Computed values

Formula & Symmetry & Case & Functional & Result & lab value \\
\hline
orthorhombic Ce$_2$B$_3$C$_2$ & Cmmm & - & DFT (PBE) & crystallographic density D$_x$ 6.25 g/cm3; energy above the convex hull of competing phases 16 meV/atom; cohesive energy 6.64 eV/atom; D(E$_F$) 0.96 per eV per atom & - \\
TiWC2 & P63/mmc & - & r2SCAN meta-GGA & crystallographic density D$_x$ 10.50 g/cm3; energy above the convex hull of competing phases -9 meV/atom; cohesive energy 7.57 eV/atom; D(E$_F$) 0.09 per eV per atom & - \\
rhombohedral BaTiO$_3$ & - & - & DFT (PBEsol) & a-axis lattice constant 5.635 Å; lattice parameter c 6.923 Å; crystallographic density D$_x$ 6.102 g/cm3; mean nearest-neighbor separation 2.063 Å & a = 5.655, c = 6.955 Å (diffraction); BaTiO3 (P4mm): density 6012 kg/m³ \\
PbNi3O6 & C2/m & - & HSE06 hybrid DFT & calculated minimum vertical gap between the valence and conduction bands 1.56 eV & - \\
monoclinic KVO$_3$ & C2/c & - & r2SCAN+U & magnetization M 0.00 μB/atom & - \\
Sn4SbAs3 & Pm-3m & - & PET-OMAD-S (machine-learned potential) & cell volume per atom 24.6 Å³/atom & - \\
RbKMg2H6 & P4/mmm & - & HSE06 hybrid DFT & calculated minimum vertical gap between the valence and conduction bands 4.81 eV; crystallographic density D$_x$ 2.24 g/cm3; energy above the convex hull of competing phases 6 meV/atom & - \\
BaNi2P2 & I4/mmm & - & DFT (PBE) & enthalpy of formation -0.81 eV/atom & - \\
hexagonal Y$_2$Cu$_2$I & P-6m2 & - & r2SCAN meta-GGA & calculated energy gap 0.00 eV & - \\
ScInAlN3 & P3m1 & - & HSE03 & calculated energy gap 2.66 eV & - \\
monoclinic NbWS$_4$ & Cm & - & PBE+D3(BJ) & enthalpy of formation -1.07 eV/atom & - \\
cubic La$_2$NiIr (110) surface & Fm-3m & no spin & r2SCAN meta-GGA & vacuum work function 2.60 eV & - \\
monoclinic CoSi$_3$P$_3$ & Cm & - & DFT (PBE) & crystallographic density D$_x$ 3.57 g/cm3; energy above the convex hull of competing phases 13 meV/atom; cohesive energy 4.49 eV/atom & - \\
rhombohedral K$_2$TaNbO$_6$ & R3m & - & DFT (PBE) & calculated energy gap 2.28 eV & KTa0.5Nb0.5O3 (alloy): band gap 3.6 eV \\
orthorhombic Pb$_3$HgSeTe$_3$ (010) surface & Amm2 & 6.1 Å film & DFT (PBEsol) & surface electron affinity 3.94 eV & - \\
RuPd3 & Pm-3m & - & DFT (PBE) & bulk elastic modulus 201 GPa & - \\